{"compound": "Cs2OHI", "space_group": "P21/m", "method": "r²SCAN+rVV10", "volume [Å³ per atom]": 33.4}
{"compound": "NiZr2", "space_group": "I4/mcm", "experiment": "volume 18.32 Å³/atom (diffraction)", "method": "PET-OMAD-S (machine-learned potential)", "volume [Å³ per atom]": 17.7}
{"compound": "chalcopyrite InAgTe2", "experiment": "volume 33.02 Å³/atom (diffraction)", "method": "PBEsol", "volume [Å³ per atom]": 33.0}
{"compound": "Nb3Zr", "space_group": "Fm-3m", "method": "r2SCAN", "volume [Å³ per atom]": 19.0}
{"compound": "TaZr2B6", "space_group": "R-3m", "method": "PET-OMAD-S (machine-learned potential)", "volume [Å³ per atom]": 9.7}
{"compound": "NbKBr6", "space_group": "Cm", "method": "r²SCAN+rVV10", "volume [Å³ per atom]": 33.6}
{"compound": "hexagonal Na3Sb", "experiment": "volume 29.48 Å³/atom (diffraction)", "method": "PBEsol", "volume [Å³ per atom]": 28.8}
{"compound": "ZnO", "space_group": "F-43m", "system": "uniaxially strained by +2.4% along [110]", "experiment": "unstrained ZnO (P63mc): volume 11.90 Å³/atom (298 K, diffraction)", "method": "MACE-MPA-0 (machine-learned potential)", "volume [Å³ per atom]": 12.5}
{"compound": "LaCd2SbO6", "space_group": "R3", "method": "HSE06", "volume [Å³ per atom]": 14.1}
{"compound": "Yb2PbH2", "space_group": "I4/mmm", "method": "r2SCAN", "volume [Å³ per atom]": 18.1}
{"compound": "Mn2KF7", "space_group": "Cmce", "method": "r²SCAN+U", "volume [Å³ per atom]": 12.5}
{"compound": "NiSc2Si", "space_group": "P21/m", "method": "PBE", "volume [Å³ per atom]": 17.6}
{"compound": "Cr3FeCs4O8", "space_group": "P-4", "method": "r²SCAN+U", "volume [Å³ per atom]": 18.5}
{"compound": "rhombohedral AgBiSe2", "space_group": "R-3m", "experiment": "volume 24.77 Å³/atom (diffraction)", "method": "PBEsol", "volume [Å³ per atom]": 23.7}
{"compound": "MgY", "space_group": "R-3m", "experiment": "MgY (Pm-3m): volume 27.20 Å³/atom (diffraction)", "method": "WC", "volume [Å³ per atom]": 26.6}
{"compound": "TcAg2Cl6", "space_group": "P-31m", "method": "r²SCAN+rVV10", "volume [Å³ per atom]": 22.3}
{"compound": "Ir5NiSc2B2", "space_group": "P4/mbm", "system": "non-spin-polarized", "method": "r2SCAN", "volume [Å³ per atom]": 13.0}
{"compound": "In2Cd7Te10", "space_group": "C2", "method": "r²SCAN+rVV10", "volume [Å³ per atom]": 34.9}
{"compound": "Tl2CdTe4", "space_group": "I-4", "method": "PBE", "volume [Å³ per atom]": 37.7}
{"compound": "hexagonal InFeO3", "experiment": "volume 11.67 Å³/atom (296 K, diffraction)", "method": "PBE", "volume [Å³ per atom]": 12.1}
{"compound": "CoLiP", "space_group": "P4/nmm", "method": "PBE", "volume [Å³ per atom]": 13.1}
{"compound": "WB", "space_group": "P-6m2", "experiment": "WB (I41/amd): volume 10.27 Å³/atom (diffraction)", "method": "PBEsol", "volume [Å³ per atom]": 11.3}
{"compound": "Fe2CaSiO6", "space_group": "C2", "method": "r²SCAN+U", "volume [Å³ per atom]": 11.5}
{"compound": "bct Sn", "space_group": "I4/mmm", "experiment": "volume 29.51 Å³/atom (diffraction)", "method": "PBEsol", "volume [Å³ per atom]": 26.3}